Calculated properties

PET-OMat-S (machine-learned potential) run on WTiCSi (space group Pmm2, no. 25) finished: mean atomic volume = 13.3 Å^3/atom
rSCAN run on cubic indium phosphide (space group F-43m, no. 216) finished: mean atomic volume = 25.6 Å^3/atom [observed: volume = 25.27 Å³/atom (diffraction)]
DFT-PBE run on Gd2PtAl6Si4 (space group R-3m, no. 166) finished: mean atomic volume = 19.8 Å^3/atom [observed: volume = 19.64 Å³/atom (293 K, diffraction)]
r²SCAN+U run on LiCuMnTeO6 (space group P1, no. 1) finished: mean atomic volume = 10.8 Å^3/atom
DFT-PBE run on ZrNbMo2 (space group Fm-3m, no. 225) finished: mean atomic volume = 17.7 Å^3/atom
r²SCAN+rVV10 run on rock-salt scandium antimonide finished: mean atomic volume = 25.1 Å^3/atom [observed: volume = 25.14 Å³/atom (diffraction)]
r²SCAN+rVV10 run on Bi2InS4Cl (space group C2/m, no. 12) finished: mean atomic volume = 24.9 Å^3/atom
PET-OMAD-S (machine-learned potential) run on α-potassium bifluoride, at 16 GPa finished: mean atomic volume = 10.2 Å^3/atom [observed: KHF2 (I4/mcm) at ambient pressure: volume = 13.68 Å³/atom (diffraction)]